Calculations on ZrSc₄N₂ (No. 36) with r2SCAN (remark: the magnetic order is undecided) yield a highest magnetic moment on any atom of 0.22 μB, a saturation magnetic polarisation Js of 0.09 T, an absolute spin polarisation at the Fermi level of 15 % and an E(lowest non-FM order) − E(FM) of 0.0 meV per magnetic atom.
With r2SCAN, we obtain for Ir2SiO6 (P21) (remark: the magnetic order is undecided) a highest magnetic moment on any atom of 0.34 μB, a saturation magnetic polarisation Js of 0.06 T, an absolute spin polarisation at the Fermi level of 7 % and an E(lowest non-FM order) − E(FM) of 2 meV per magnetic atom.
Calculations on OsFeO₄ (No. 13) with r2SCAN yield a highest magnetic moment on any atom of 3.71 μB, a saturation magnetic polarisation Js of 0.00 T and an E(lowest non-FM order) − E(FM) of -45 meV per magnetic atom.
With r2SCAN+rVV10, we obtain for La (No. 229) (remark: the magnetic order is undecided) a highest magnetic moment on any atom of 0.34 μB, a saturation magnetic polarisation Js of 0.17 T, an absolute spin polarisation at the Fermi level of 35 % and an E(lowest non-FM order) − E(FM) of 19 meV per magnetic atom.
With r2SCAN, we obtain for FeB₂ (No. 166) a highest magnetic moment on any atom of 2.12 μB, a saturation magnetic polarisation Js of 0.00 T, an absolute spin polarisation at the Fermi level of 0.00 % and an E(lowest non-FM order) − E(FM) of -55 meV per magnetic atom.
With r2SCAN, we obtain for Al₄Cu₂Fe (No. 139) a highest magnetic moment on any atom of 1.62 μB, a saturation magnetic polarisation Js of 0.00 T, an absolute spin polarisation at the Fermi level of 0.00 % and an E(lowest non-FM order) − E(FM) of -75 meV per magnetic atom.
With r2SCAN, we obtain for Fe2NiB (I-4) a highest magnetic moment on any atom of 2.68 μB, a saturation magnetic polarisation Js of 1.67 T, an absolute spin polarisation at the Fermi level of 52 % and an E(lowest non-FM order) − E(FM) of 78 meV per magnetic atom.
With r2SCAN, we obtain for Co₂Fe₅ (No. 12) a highest magnetic moment on any atom of 3.00 μB, a saturation magnetic polarisation Js of 2.49 T, an absolute spin polarisation at the Fermi level of 24 % and an E(lowest non-FM order) − E(FM) of 113 meV per magnetic atom.
Calculations on TiNbTe4 (P2/c) with r2SCAN+rVV10 (remark: the magnetic order is undecided) yield a highest magnetic moment on any atom of 0.52 μB, a saturation magnetic polarisation Js of 0.06 T, an absolute spin polarisation at the Fermi level of 14 % and an E(lowest non-FM order) − E(FM) of 0.0 meV per magnetic atom.
With r2SCAN, we obtain for Fe₄MnGe₃ (No. 6) a highest magnetic moment on any atom of 3.53 μB, a saturation magnetic polarisation Js of 0.00 T, an absolute spin polarisation at the Fermi level of 0.00 % and an E(lowest non-FM order) − E(FM) of -9 meV per magnetic atom.
With r2SCAN, we obtain for YCa₂P (No. 129) (remark: the magnetic order is undecided) a highest magnetic moment on any atom of 0.04 μB, a saturation magnetic polarisation Js of 0.01 T and an absolute spin polarisation at the Fermi level of 6 %.
With r2SCAN, we obtain for Al₉Mn₆Si (No. 123) a highest magnetic moment on any atom of 3.18 μB, a saturation magnetic polarisation Js of 0.58 T, an absolute spin polarisation at the Fermi level of 24 % and an E(lowest non-FM order) − E(FM) of -5.8 meV per magnetic atom.
Calculations on SnFe₄Se₃S₂ (No. 63) with r2SCAN+rVV10 yield a highest magnetic moment on any atom of 3.07 μB, a saturation magnetic polarisation Js of 0.00 T, an absolute spin polarisation at the Fermi level of 0.00 % and an E(lowest non-FM order) − E(FM) of -327 meV per magnetic atom.
With r2SCAN, we obtain for Hf2Ti3Co8Sn3 (Pm-3m) a highest magnetic moment on any atom of 1.28 μB, a saturation magnetic polarisation Js of 0.40 T, an absolute spin polarisation at the Fermi level of 100 % and an E(lowest non-FM order) − E(FM) of 107 meV per magnetic atom.
With r2SCAN+rVV10, we obtain for CoBr₂ (No. 58) a highest magnetic moment on any atom of 2.53 μB, a saturation magnetic polarisation Js of 0.00 T and an E(lowest non-FM order) − E(FM) of -60 meV per magnetic atom. In experiments on CoBr2 (P-3m1), the ordered moment is 2.8 μB (for Co, neutron diffraction).
Calculations on Ca5Ir3O12 (P-62m) with r2SCAN (remark: the magnetic order is undecided) yield a highest magnetic moment on any atom of 0.73 μB, a saturation magnetic polarisation Js of 0.08 T, an absolute spin polarisation at the Fermi level of 35 % and an E(lowest non-FM order) − E(FM) of -9 meV per magnetic atom.
Calculations on TaMnBaN₃ (No. 15) with r2SCAN yield a highest magnetic moment on any atom of 3.87 μB, a saturation magnetic polarisation Js of 0.00 T and an E(lowest non-FM order) − E(FM) of -70 meV per magnetic atom.
Calculations on Ca2CuO3 (Immm) with r2SCAN yield a highest magnetic moment on any atom of 0.48 μB, a saturation magnetic polarisation Js of 0.00 T and an E(lowest non-FM order) − E(FM) of -84 meV per magnetic atom. Measurements on it find an ordered moment of 0.09 μB (quasi one-dimensional corner-sharing Cu-O chain structure, single crystal, for Cu, zero-field muon spin relaxation).
With r2SCAN+rVV10, we obtain for CrIn₁₆GdAs₆Se₃₆ (No. 1) (remark: the magnetic order is undecided) a highest magnetic moment on any atom of 6.98 μB, a saturation magnetic polarisation Js of 0.07 T and an E(lowest non-FM order) − E(FM) of 0.0 meV per magnetic atom.
Calculations on RhO₂ (No. 87) with r2SCAN+rVV10 (remark: the magnetic order is undecided) yield a highest magnetic moment on any atom of 0.33 μB, a saturation magnetic polarisation Js of 0.00 T, an absolute spin polarisation at the Fermi level of 0.00 % and an E(lowest non-FM order) − E(FM) of -1 meV per magnetic atom.
Calculations on Cu₂CaO₃ (No. 59) with r2SCAN yield a highest magnetic moment on any atom of 0.51 μB and a saturation magnetic polarisation Js of 0.00 T. Measurements on it find an ordered moment of 0.2 μB (for Cu).
With r2SCAN, we obtain for PdNi (No. 187) a highest magnetic moment on any atom of 0.97 μB, a saturation magnetic polarisation Js of 0.52 T, an absolute spin polarisation at the Fermi level of 82 % and an E(lowest non-FM order) − E(FM) of 30 meV per magnetic atom.
With r2SCAN+rVV10, we obtain for Mn2Se3 (R-3) a highest magnetic moment on any atom of 4.09 μB, a saturation magnetic polarisation Js of 0.89 T, an absolute spin polarisation at the Fermi level of 100 % and an E(lowest non-FM order) − E(FM) of 32 meV per magnetic atom.
With r2SCAN, we obtain for TcSrO₃ (No. 36) a highest magnetic moment on any atom of 1.32 μB, a saturation magnetic polarisation Js of 0.00 T and an E(lowest non-FM order) − E(FM) of -219 meV per magnetic atom. Experimentally, TcSrO3 (perovskite, Pnma) has an ordered moment of 1.9 μB (powder, for Tc, earlier experiment).